DFT results

Task: estimate the r2SCAN+U result for Li2CrO4 (R-3).
Answer: volume per atom 12.4 Å³ per atom
Experimentally, it has a volume of 12.68 Å³/atom (diffraction).

Q: What does DFT (r2SCAN) give for CsBa3Ge4 (001) (Pmmn)?
A: The surface energy is 0.08 J/m^2.

Q: What does DFT (r2SCAN) give for RbGa3 (I-4m2)?
A: The electronic dielectric constant is 25.7, the phonon contribution to the static permittivity is 3.13, the n is 5.07, the birefringence is 0.814, the normal-incidence reflectivity from ε∞ is 0.449 and the electronic polarizability is 21.0 Å³ per formula unit.

Q: What does DFT (PBEsol) give for MgZnO2 (R3m) (+1% biaxial strain in the (0001) plane)?
A: The volume per atom is 12.0 Å³ per atom.

Q: What does r2SCAN+rVV10 give for Ac4IrBr5 (Immm)?
A: The interband ε2 at 0.5 eV is 8.0, the interband ε2 at 0.75 eV is 4.9, the interband ε2 at 1 eV is 8.2, the interband ε2 at 1.25 eV is 6.8, the interband ε2 at 1.5 eV is 3.2 and the interband ε2 at 2 eV is 3.2.

Task: estimate the r2SCAN+SOC result for MnNiIrGa (I-4m2).
Answer: Mn orbital moment for magnetization along the c axis 0.047 μ_B

Q: What does DFT (r2SCAN) give for B2 FeSi (at 300 K)?
A: The 50% thermal conductivity accumulation frequency is 230 cm-1 and the 90% thermal conductivity accumulation frequency is 313 cm-1.

Q: What does BEEF-vdW give for YRuCu (C2/m)?
A: The density of states N(E) averaged over approximately EF ± 0.4 eV is 0.684 states/eV per atom.

Task: estimate the DFT (r2SCAN) result for TiPdZn (I4mm).
Answer: interband ε2 at 3 eV 14 and interband ε2 at 5 eV 9.9

Q: What does r2SCAN+rVV10 give for RbLi2ScCl6 (R-3)?
A: The effective mass of conduction electrons within the a–b plane is 6.3 m0.

Q: What does r2SCAN+D4 give for the (102) surface of P4Se5 (Pna21)?
A: The surface energy is 0.17 J/m^2.

Q: What does DFT (r2SCAN) give for Y7Ag3 (P63mc)?
A: The net magnetic moment μ is 0.22 μB per atom.

Task: estimate the r2SCAN+SOC result for holes in Sr2MgCrN4 (Pmmn) (remark: The undoped crystal's own electrons and holes change the coefficient by 10 μV/K or more up to 10¹⁸ per cm³ at 900 K, and the second set's often at heavier doping and lower temperature too. Those values hang on the gap, and on giving electrons and holes the same relaxation time. r2SCAN usually makes a gap too narrow. HSE06 gives these bands a gap of 1.97 eV).
Answer: maximum power factor divided by relaxation time at 300 K 10 ×10¹⁰ W/(m K² s), maximum power factor divided by relaxation time at 600 K 29 ×10¹⁰ W/(m K² s) and maximum power factor divided by relaxation time at 900 K 42 ×10¹⁰ W/(m K² s)

Q: What does DFT (PBEsol) give for PbGe3Si (Imm2) (+1.5% uniaxial strain along [010]) (remark: without LO-TO splitting)?
A: The highest phonon wavenumber at q = 0 (without LO–TO splitting) is 418 cm-1.

Task: estimate the hybrid DFT (HSE06) result for CrGeNbO6 (P42nm).
Answer: calculated smallest direct gap 3.51 eV

Q: What does r2SCAN+U+rVV10 give for α-CoI2 (P-3m1) (at 300 K)?
A: The 50% thermal conductivity accumulation frequency is 45 cm-1 and the 90% thermal conductivity accumulation frequency is 83 cm-1.